Simulation summary

When LiGaO2 (orthorhombic, Pna21) is measured, the band gap is 5.6 eV. When α-lithium gallium oxide is calculated with GLLB-SC, the theoretical smallest direct gap is 6.843 eV.

We ran HSE06@PBE on ordered W0.75Mo0.25O3 (P4/mmm) and found that its theoretical smallest direct gap is 1.852 eV.

In the lab, V2O5 (Pmmn) shows a smallest direct gap of 2.3 eV (powder, diffuse reflectance). We ran PBE0+D3(BJ)-ATM on beta-vanadia and found that its theoretical smallest direct gap is 3.932 eV.

In experiments on BeTe (F-43m) at ambient pressure, the smallest direct gap is 4.1 eV (298 K). We ran HSEsol on BeTe (beryllium telluride) (F-43m) (at a pressure of 1.5 GPa) and found that its theoretical smallest direct gap is 4.451 eV.